First-principles data

BaLiN [P4_2/mmc, no. 131]
functional: hybrid DFT (HSE06)
theoretical Eg^dir: 0.52 eV
theoretical band gap including spin-orbit coupling: 0.30 eV

Ba3GeO5 [R3m]
functional: DFT (r2SCAN)
theoretical Eg^dir: 3.30 eV

GaSrGeH [P3m1, no. 156]
functional: hybrid DFT (HSE06)
theoretical Eg^dir: 1.32 eV
theoretical band gap including spin-orbit coupling: 0.99 eV

Na3Y3(BO3)4 [P63mc]
functional: hybrid DFT (HSE06)
theoretical Eg^dir: 4.67 eV

β-mercury sulfide [F-43m, no. 216]
functional: HSE06+D3
theoretical Eg^dir: 0.43 eV
theoretical band gap including spin-orbit coupling: 0.38 eV
theoretical density: 7.75 g/cc
signed distance to the hull of all other phases (positive above): 9 meV atom⁻¹
observed: density 7.712 g/cm³ (sphalerite, 298 K, X-ray density); HgS (F-43m): optical gap 0.54 eV (film, absorption edge from transmission and reflection)

ULiNaF6 [P4_2nm, no. 102]
functional: hybrid DFT (HSE06)
theoretical Eg^dir: 3.66 eV

LiCsS [P4/nmm, no. 129]
functional: hybrid DFT (HSE06)
theoretical Eg^dir: 3.45 eV
theoretical band gap including spin-orbit coupling: 3.41 eV

silver antimony sulfide (AgSbS2) [P2/c, no. 13]
functional: hybrid DFT (HSE06)
theoretical Eg^dir: 1.29 eV
theoretical band gap including spin-orbit coupling: 1.20 eV
theoretical spin-orbit-corrected direct band-gap energy: 1.25 eV
observed: AgSbS2 (miargyrite, monoclinic, Cc): band gap 1.72 eV (powder, diffuse reflectance spectroscopy); AgSbS2 (phase not stated): band gap 1.73 eV

OsPtBaO6 [P312, no. 149]
functional: hybrid DFT (HSE06)
theoretical Eg^dir: 0.90 eV

C18H12N2O4Zn [P-1]
functional: r2SCAN+rVV10
theoretical Eg^dir: 2.78 eV

Zr2TeSe3 [C2/m]
functional: hybrid DFT (HSE06)
theoretical Eg^dir: 0.45 eV
theoretical band gap including spin-orbit coupling: 0.23 eV
theoretical spin-orbit-corrected direct band-gap energy: 0.33 eV

CuScSe2 [P21/c]
functional: hybrid DFT (HSE06)
theoretical Eg^dir: 1.57 eV
theoretical band gap including spin-orbit coupling: 1.48 eV

Cu3MnSe2S2 [Cmm2]
functional: hybrid DFT (HSE06)
theoretical Eg^dir: 0.57 eV

MgIn2GeN4 [I-42m]
functional: hybrid DFT (HSE06)
theoretical Eg^dir: 1.99 eV
theoretical band gap including spin-orbit coupling: 1.98 eV
theoretical density: 5.88 g/cc
signed distance to the hull of all other phases (positive above): 79 meV atom⁻¹

NiGe2O6 [P4_2/mnm, no. 136]
functional: hybrid DFT (HSE06)
theoretical Eg^dir: 1.61 eV

K2TlCuBr5 [Cmc21]
functional: r2SCAN+U+rVV10
theoretical Eg^dir: 0.16 eV
theoretical band gap including spin-orbit coupling: 0.00 eV

CrP4O11 [P2_1/c, no. 14]
functional: r2SCAN+U
theoretical Eg^dir: 1.96 eV

ScGaTe2Se [P-3]
functional: r2SCAN+rVV10
theoretical Eg^dir: 0.87 eV

C12H12O7 [P-1, no. 2]
functional: hybrid DFT (HSE06)
theoretical Eg^dir: 4.13 eV
theoretical band gap including spin-orbit coupling: 4.13 eV

C13H9MnNO5 [Imma]
functional: hybrid DFT (HSE06)
theoretical Eg^dir: 2.95 eV

RaPo [Fm-3m, no. 225]
functional: hybrid DFT (HSE06)
theoretical Eg^dir: 2.14 eV

Bi5Ba6TlCl30 [P-1, no. 2]
functional: HSEsol
theoretical Eg^dir: 3.26 eV
theoretical band gap including spin-orbit coupling: 2.93 eV
theoretical density: 3.88 g/cc
signed distance to the hull of all other phases (positive above): 66 meV atom⁻¹

KNb3O8 [Cmcm], on the r2SCAN structure
functional: PBEsol-1/2
theoretical Eg^dir: 4.33 eV

AuCa2LiN2 [P4_2/mnm, no. 136]
functional: DFT (r2SCAN)
theoretical Eg^dir: 1.13 eV
theoretical band gap including spin-orbit coupling: 0.98 eV

Rb3Tb2DyTe6 [C2/m]
functional: hybrid DFT (HSE06)
remark: 4f levels left out
theoretical Eg^dir: 2.59 eV
theoretical band gap including spin-orbit coupling: 1.63 eV
theoretical spin-orbit-corrected direct band-gap energy: 2.47 eV

Cu3TeO3Cl3 [P-1, no. 2]
functional: hybrid DFT (HSE06)
theoretical Eg^dir: 1.76 eV
theoretical band gap including spin-orbit coupling: 1.75 eV

C20H40CoN4O12 [P-1, no. 2]
functional: hybrid DFT (HSE06)
theoretical Eg^dir: 3.69 eV

BaWO4 [P21/c]
functional: r2SCAN+U
theoretical Eg^dir: 4.29 eV

Zn2ICl3 [Pmm2]
functional: r2SCAN+rVV10
theoretical Eg^dir: 2.46 eV
theoretical band gap including spin-orbit coupling: 2.08 eV

β-SrCN2 [R-3m]
functional: hybrid DFT (HSE06)
theoretical Eg^dir: 5.34 eV
theoretical density: 3.07 g/cc
signed distance to the hull of all other phases (positive above): -407 meV atom⁻¹

chlorapatite (Ca5P3O12Cl) [P6_3/m, no. 176]
functional: hybrid DFT (HSE06)
theoretical Eg^dir: 7.32 eV
theoretical band gap including spin-orbit coupling: 7.17 eV

Na3CoPd3O8 [C2/m]
functional: hybrid DFT (HSE06)
theoretical Eg^dir: 1.63 eV